First-principles data

hybrid DFT (HSE06) predicts that Ni2AgS4 (space group P2/m) (-1.6% (001) biaxial strain) has a density of states within about 0.4 eV of the Fermi level of 0.110 states/eV per atom.

DFT-PBEsol predicts that YZrIr2Al (space group I-4m2) (+2.4% [001] uniaxial strain) has a lowest optical phonon at the zone centre (negative if imaginary) of 89.25 cm⁻¹.

r²SCAN+rVV10 predicts that molybdic oxide-II (space group P2_1/m) has a percent change of axes for 1 percent of volume (a) of 0.12, a percent change of axes for 1 percent of volume (b) of 0.00 and a percent change of axes for 1 percent of volume (c) of 0.85.

hybrid DFT (HSE06) predicts that a (11-1)-oriented surface of MgPtAu2O4 (space group P2/m) (2 O termination above MgPtAu2, from the bulk band edges) has a surface electron affinity of 4.69 eV.

mBEEF gives Rh4Cu3Ag2 (space group Imm2) (remark: doubtful: it includes the strain energy of another functional's geometry) a formation energy of 0.20 eV per atom.

DFT (r2SCAN) gives Ti2IrPdCu2In2 (space group P-4m2) (remark: metallic, and in good metals electrons carry most of the heat) a bulk over shear modulus of 4.60, a longitudinal sound speed of 4.52 km/s, a transverse sound speed of 1.86 km/s, a mean sound speed of 2.10 km/s, a Debye temperature of 250 K and a minimum lattice thermal conductivity of 0.73 W/(m K).

DFT (r2SCAN) predicts that MgTa5C6 (space group C2/m) has a plasma frequency of 5.19 eV, a rms Fermi velocity of 7.15 ×10⁵ m/s, a resistivity times mean free path of 13.4 ×10⁻¹⁶ Ω m², a lowest plasma frequency of 4.81 eV, a highest plasma frequency of 5.85 eV and a resistivity times mean free path along best axis of 10.9 ×10⁻¹⁶ Ω m².

r²SCAN+rVV10 predicts that schmitterite (uranyl tellurite) has a bulk over shear modulus of 1.43, a longitudinal sound speed of 3.48 km/s, a transverse sound speed of 2.09 km/s, a mean sound speed of 2.32 km/s, a Debye temperature of 281 K and a minimum lattice thermal conductivity of 0.71 W/(m K).

r²SCAN+rVV10 gives B1 holmium arsenide (100) deposited on cubic titanium carbide (100) a work of separation of 1.09 J/m², a shortest distance across of 2.02 Å and a contact potential of -0.493 eV.

r²SCAN+U+rVV10 predicts that MnCl2·H2O (space group Pnma) has an electron mass (along b) of 0.78 m_e and an electron mass (along a) of 20 m_e.

DFT (r2SCAN) predicts that Sc6Cu2Ag (space group Immm) has a states at the Fermi level per eV per atom of its element (Sc 3d) of 1.09, a states at the Fermi level per eV per atom of its element (Cu 3d) of 0.080 and a states at the Fermi level per eV per atom of its element (Ag 4d) of 0.091.

DFT (r2SCAN) gives Y4Ni2Zn3 (space group P2/m) an interband ε2 (3 eV) of 9.8 and an interband ε2 (5 eV) of 6.3.

r²SCAN+rVV10 shifted to the HSE06 gap gives Rb5NbS4Cl2 (space group Amm2) an onset of direct absorption at 1 per μm of 3.55 eV, a theoretical onset above band gap of 0.06 eV, an onset of direct absorption at 10 per μm of 3.73 eV, a direct absorption at 589 nm of 0.00 per μm and an efficiency of an ideal solar cell 0.5 μm thick by direct absorption of 1.1 %.

DFT (r2SCAN) predicts that Cr3Zn2N (space group P4_132) has a theoretical band gap of 0.00 eV.

DFT (r2SCAN) gives Rh2MoGa (space group P4/mmm) a resistivity times mean free path along worst axis of 13.1 ×10⁻¹⁶ Ω m².

r²SCAN+rVV10 gives In(SeO3)Cl (space group Pbca) a volume of 16.7 Å³ per atom.

DFT-PBEsol predicts that K3CeP2S8 (space group P2_1/c) has a volume of 25.6 Å³ per atom. When it is measured, the volume is 26.32 Å³/atom (diffraction).

DFT (r2SCAN) predicts that Y2Cu2In (space group P4/mbm) has a net magnetic moment of 0.00 μB per atom.

r²SCAN+rVV10 predicts that Zn4MnSe5 (space group I-4) has an electron mass (in the ab plane) of 0.18 m_e and an electron mass (along c) of 0.20 m_e.

DFT (r2SCAN) gives MgPt2Ag (space group I4/mmm) a plasma frequency of 6.69 eV, a rms Fermi velocity of 9.06 ×10⁵ m/s, a resistivity times mean free path of 10.2 ×10⁻¹⁶ Ω m², a lowest plasma frequency of 5.83 eV, a highest plasma frequency of 7.08 eV and a resistivity times mean free path along best axis of 9.30 ×10⁻¹⁶ Ω m².

DFT (r2SCAN) gives Sc2ZrRu (space group P4/mmm) a net magnetic moment of 0.00 μB per atom.

hybrid DFT (HSE06) predicts that Al on Zr's site next to La on Zr's site in HfZrO4 (space group Pc) (an ordered alloy) (remark: shallow levels aren't counted) has a lowest stable charge of -2 e.

DFT (r2SCAN) gives Rb4RuO5 (space group C2) an energy above hull of 21 meV/atom, a cohesive energy of 3.79 eV/atom and a density of 4.26 g/cm³.

r²SCAN+rVV10 gives tetragonal AlInAs2(112) [zincblende (110)] deposited on monoclinic Al2Ge2O7(110) a work of separation of 1.13 J/m², a shortest distance across of 1.74 Å and an interface dipole of -0.00833 eV.

DFT (r2SCAN) predicts that CuHg(SeO3)2 (space group P2_1/c) has a formation energy of -0.75 eV per atom.

r²SCAN+rVV10 shifted to the HSE06 gap predicts that Cs2AuHI6 (space group I4/mmm) has a theoretical onset above band gap of 0.14 eV, an onset of direct absorption at 10 per μm of 1.87 eV, a direct absorption at 589 nm of 24 per μm and an efficiency of an ideal solar cell 0.5 μm thick by direct absorption of 27.3 %.

DFT (r2SCAN) predicts that Li7CrN4 (space group P4_2/nmc) has a mean spins with what they induce (Cr) of 1 μB.

r²SCAN with HSE06 band edges predicts that H at an interstitial site in tellurium(VI) oxide (space group R-3c) (reservoirs: phases into which the host would decompose) has a formation energy with Fermi level at valence band top (charge +1) of -1.84 eV and a formation energy with Fermi level at valence band top (charge 0) of 1.04 eV.

r²SCAN with HSE06 band edges gives a Zn vacancy in ZnAlAsSe (space group R3m) (under the most favorable growth conditions for the defect) (remark: further charges may be stable) a formation energy with Fermi level in mid gap of 1.20 eV.

DFT (r2SCAN) gives Mg2Zn3O5 (space group Cm) a lowest optical phonon at the zone centre (negative if imaginary) of 108.7 cm⁻¹.

DFT (r2SCAN) gives anti-CdI2-type dititanium monoxide (-0.5% [0001] uniaxial strain) a density of states within about 0.2 eV of the Fermi level of 0.317 states/eV per atom, a mean Fermi velocity of 4.279 10⁵ m/s, an energy relative to the unstrained cell of 0.490 meV/atom and a uniaxial stress, positive in tension of -1.602 GPa.

r²SCAN with HSE06 band edges predicts that a S vacancy in Er3CuSnS7 (space group P6_3) (6c site at fractional coordinates (0.08, 0.56, 0.25), growth optimized for forming this defect) (remark: further charges may be stable) has a formation energy with Fermi level at valence band top (charge +2) of -0.29 eV, a formation energy with Fermi level at valence band top (charge +1) of 0.72 eV and a formation energy with Fermi level at valence band top (charge 0) of 1.19 eV.